First-principles data

tetragonal SrTaO3 (space group I4/mcm)
functional: r²SCAN
volume: 13 Å³/atom

hexagonal DyTaN2 (space group P6_3/mmc)
functional: r²SCAN
volume: 12 Å³/atom

zinc-blende BeS (space group F-43m), +0.8% uniaxial strain along [111]
functional: r²SCAN
volume: 15 Å³/atom

PbBeF4 (space group Pnma)
functional: r²SCAN
volume: 13 Å³/atom
measured: volume 12.91 Å³/atom (diffraction)

tetragonal Ti4Ag7Ga5 (space group P4/mmm)
functional: r2SCAN+rVV10
volume: 16 Å³/atom

Ta3TiC4 (space group P4/mmm)
functional: PBEsol
volume: 11 Å³/atom

monoclinic WB2O6 (space group C2)
functional: r²SCAN
volume: 12 Å³/atom

cubic ordered Zr0.25Ti0.75N (space group Pm-3m)
functional: LDA
volume: 10 Å³/atom

tetragonal BaRu2Sb2 (space group I4/mmm)
functional: PBE
volume: 25 Å³/atom

La4InAl3 (space group Amm2)
functional: r²SCAN
volume: 28 Å³/atom

rhombohedral KMnCl4 (space group R-3)
functional: r²SCAN
volume: 27 Å³/atom

tetragonal NbRuRhAl (space group P4mm)
functional: r²SCAN
volume: 15 Å³/atom

tetragonal RaSn2P2 (space group P4_2mc)
functional: r²SCAN
volume: 31 Å³/atom

W3Se2S4 (space group P-62m)
functional: r2SCAN+rVV10
volume: 21 Å³/atom

LaTeCl (space group Pnma)
functional: HSE06+D3
volume: 27 Å³/atom

β-Zr (space group Im-3m)
functional: PET-OMAD-S (machine-learned potential)
volume: 22 Å³/atom
measured: volume 23.72 Å³/atom (diffraction)